crystal & symmetry & case & theory & remark & result & experiment \\
\hline
chalcopyrite BeSnP$_2$ & - & vacant Be site & HSE06 & further charges may be stable & E(2+/+) - E$_{VBM}$ 0.41 eV; E$_{CBM}$ - E(2+/+) 1.23 eV; E(+/0) - E$_{VBM}$ 0.71 eV; E$_{CBM}$ - E(+/0) 0.93 eV; E(0/2-) - E$_{VBM}$ 0.90 eV; E$_{CBM}$ - E(0/2-) 0.75 eV & - \\
MgSiS3 & P21/m & at 300 K & r2SCAN+rVV10 & - & median group velocity of heat-carrying phonons along the direction of lowest thermal conductivity 1.7 km/s; τ$_{median}$ of heat carriers along the axis of smallest κ 23 ps & - \\
PbFCl-type PrOCl & P4/nmm & at 600 K & r²SCAN & - & κ$_{lat}$ 2.9 W/mK; κ$_{lat}$ without phonon-isotope scattering 2.9 W/mK; phonon thermal conductivity for a grain size of 100 nm 2.5 W/mK; thermal diffusivity of the lattice 1.4 mm²/s; volumetric heat capacity at constant volume 2.09 MJ/(m³ K); specific-heat-weighted anharmonic phonon linewidth in percent of frequency 4.6 & - \\
GdAlO$_3$ perovskite & Pnma & - & HSE06 & - & calculated bandgap 6.83 eV & optical gap = 7.08 eV (host exciton energy) \\